First-principles data

| compound | space group | system | functional | result | expt. |
|---|---|---|---|---|---|
| rhombohedral perovskite lanthanum gallate | - | (0001) in-plane biaxial strain of +3.6% | WC | energy relative to the unstrained cell 33.18 meV/atom; mean in-plane stress, positive in tension 11.86 GPa | - |
| CdZn3Be2SeS3Te2 | P1, triclinic | - | DFT-r2SCAN | formation energy -0.76 eV/atom | - |
| copper(II) selenide (CuSe) | Cmcm, orthorhombic | - | r2SCAN+rVV10 | permittivity at 633 nm (ε1) -2.5; permittivity at 633 nm (ε2) 6.3 | - |
| cubic lanthanum dihydride | - | - | PET-MAD (a learned potential that was trained on r2SCAN), at its own relaxed structure and not DFT's | formation energy -0.74 eV/atom | formation enthalpy -208 kJ/mol (roughly) |
| GaIn6Ca2 | Cmmm, orthorhombic | - | DFT-r2SCAN | reflectance (450 nm) 74 %; reflectance (550 nm) 72 %; reflectance (633 nm) 74 %; reflectance (650 nm) 75 % | - |
| Pd4NiTi5 | P4/mmm, tetragonal | - | DFT-r2SCAN | computed band gap 0.00 eV | - |
| lutetium niobate (LuNbO4) | P4/nbm, tetragonal | - | SevenNet-l3i5 (machine-learned potential) | formation energy -3.11 eV/atom | - |
| Ti3Zn2O8 | C2/m, monoclinic | CB electrons | HSE06+SOC | highest power factor over relaxation time (300 K) 6.1 ×10¹⁰ W/(m K² s); highest power factor over relaxation time (600 K) 17 ×10¹⁰ W/(m K² s); highest power factor over relaxation time (900 K) 30 ×10¹⁰ W/(m K² s) | - |
| ordered Hf0.75Zr0.25O2 | P1, triclinic | hole-type charge carriers | HSE06+SOC | highest power factor over relaxation time (300 K) 13 ×10¹⁰ W/(m K² s); highest power factor over relaxation time (600 K) 34 ×10¹⁰ W/(m K² s); highest power factor over relaxation time (900 K) 47 ×10¹⁰ W/(m K² s) | - |
| KCu2AsS3 | P-1 | - | DFT-r2SCAN | electron mass (at 12° from the normal to the ab plane) 0.89 m_e; electron mass (at 15° from the normal to the ac plane) 2.5 m_e; electron mass (at 16° from a) 3.6 m_e | - |
| Sn2Ba | P63/mmc, hexagonal | - | MACE-MPA-0 (machine-learned potential) | formation energy -0.57 eV/atom | - |
| Ta4Ba3O12 | Im-3m, cubic | - | DFT-r2SCAN | states at Fermi level with spin-orbit coupling 0.18 per eV per atom | - |